First-principles data

compound, space group, case, method, remark, result, measured
monoclinic Y2SrF8, #12, n-type carriers, r²SCAN + SOC, -, highest power factor normalised by the relaxation time at 300 K 3.9 ×10¹⁰ W/(m K² s); highest power factor normalised by the relaxation time at 600 K 9.9 ×10¹⁰ W/(m K² s); highest power factor normalised by the relaxation time at 900 K 16 ×10¹⁰ W/(m K² s), -
rhombohedral Al2ZnNi4Y, #166, -, r2SCAN, -, unscreened plasma energy of the conduction electrons 4.78 eV; minimum unscreened plasma energy over polarizations 3.77 eV; lowest plasmon energy 15.05 eV; localised surface plasmon Q factor (−ε_1/ε_2) for 633 nm light 0.63; solar absorptance of an opaque sample 33 %; T_lum (film thickness 10 nm) 33 %, -
monoclinic SrCF, #12, hole-type charge carriers, r²SCAN + SOC, "The holes are so heavy that they may hop rather than move in bands, which the calculation assumes", highest power factor normalised by the relaxation time at 300 K 8.1 ×10¹⁰ W/(m K² s); highest power factor normalised by the relaxation time at 600 K 11 ×10¹⁰ W/(m K² s); highest power factor normalised by the relaxation time at 900 K 10 ×10¹⁰ W/(m K² s), -
LaGe3, Cmcm, -, r2SCAN, -, reflectance at 450 nm 50 %; reflectance at 550 nm 57 %; reflectance at 633 nm 59 %; reflectance at 650 nm 60 %, -
tetragonal PbZnCu2S4, #121, -, r2SCAN, -, lowest zone-center optical phonon frequency (negative if imaginary) 69.80 cm^-1; c-axis component of the lattice thermal conductivity tensor at 300 K 5.894 W m⁻¹ K⁻¹, -
triclinic SnInFe2O6, #1, -, r²SCAN+U, -, magnetization 0.10 T, -
rhombohedral CuNi2Co, #166, -, r2SCAN, -, local magnetic moment on Co 2.00 μB; local magnetic moment on Ni 0.71 μB, -
Fm-3m RbF(100)/Pm-3m SrTiO3(100), -, -, r²SCAN+rVV10 with HSE06 band edges, -, E_v(RbF) - E_v(SrTiO3) -2.53 eV; E_c(RbF) - E_c(SrTiO3) 1.88 eV, -
monoclinic ThPd2Cs2Te4, #12, -, r²SCAN+rVV10, -, Pd 4d PDOS at E_F (states/eV/Pd atom) 0.63; Th 6d PDOS at E_F (states/eV/Th atom) 0.19; Th 5f PDOS at E_F (states/eV/Th atom) 0.16; Te 5s PDOS at E_F (states/eV/Te atom) 0.010; Te 5p PDOS at E_F (states/eV/Te atom) 0.41, -
Mg2Ga, Cmcm, -, r2SCAN, -, average volume per atom 19.7 A^3/atom, Mg2Ga (P-62c): volume 20.15 Å³/atom (diffraction)
orthorhombic Pt5CoMn2, #55, -, r2SCAN, -, V_zz(Mn) -0.82 ×10²¹ V/m²; Mn quadrupolar asymmetry parameter η_Q 0.34; Mn quadrupolar coupling constant C_Q (absolute value) 6.56 MHz; Mn NQR frequency ν_NQR (highest line) 1.93 MHz; V_zz(Co) 4.75 ×10²¹ V/m²; Co quadrupolar asymmetry parameter η_Q 0.90, -
orthorhombic ZnLa3O, #63, -, "r²SCAN, with independent particles", -, imaginary part of the film's refractive index at 365 nm 1.76; film n at 365 nm 1.32, -
tetragonal CuK2Br5, #107, -, r²SCAN+rVV10, -, Cu quadrupolar coupling constant C_Q (absolute value) 69.1 MHz; Cu NQR frequency ν_NQR (highest line) 34.6 MHz, -
L21 InZrPd2, -, -, MS2, -, unit-cell edge length a 6.550 Å, "a = 6.553 Å (polycrystal, powder X-ray diffraction)"
orthorhombic Ti5Si4, #62, -, r2SCAN, -, theoretical energy band gap 0.00 eV, -
monoclinic VMg5Cl12, #12, -, HSE06, -, largest magnitude of the magnetisation integrated over one V-centred atomic sphere 2.50 μB, -
monoclinic Sn2Hg3Rb2S8, #14, -, r²SCAN+rVV10, -, theoretical direct-gap volume deformation potential a_V 1.40 eV; bulk modulus 19.4 GPa, -
orthorhombic Ti3Ba2Sb4, #72, -, r2SCAN, -, magnetization M 0.44 μB/atom, -
orthorhombic InZn2Co, #47, -, r2SCAN, -, max. atomic moment 1.42 μB; magnetization 0.00 T; abs((N_↑ − N_↓)/(N_↑ + N_↓)) at E_F 0.00 %; FM stabilisation energy against the most favourable competing order -17 meV per magnetic atom, -
monoclinic InWO4, #14, -, r2SCAN, -, average volume per atom 12.1 A^3/atom, -
MnAl2O4, Pnma, -, r²SCAN+U, -, G 71 GPa; Young's modulus E 185 GPa, "MnAl2O4 (Fd-3m): shear modulus 88.7 GPa (single crystal, Brillouin scattering)"
rhombohedral CaMnB2O6, #148, -, r²SCAN+U, -, "Pugh's ratio B/G 1.95; longitudinal speed of sound 8.09 km s⁻¹; shear wave velocity 4.46 km s⁻¹; Debye sound velocity v_D 4.97 km s⁻¹; Debye temperature 686 K; κ_L,min 2.0 W m⁻¹ K⁻¹", -
Al5PBi2Sb2, R3m, +1.6% biaxial strain in the (0001) plane, PBEsol, -, lowest zone-center optical phonon frequency (negative if imaginary) 28.15 cm^-1, -
monoclinic PtSrBa3, #12, -, r²SCAN+rVV10, -, spin contribution to the total magnetic moment with SOC 0.41 μB per formula unit, -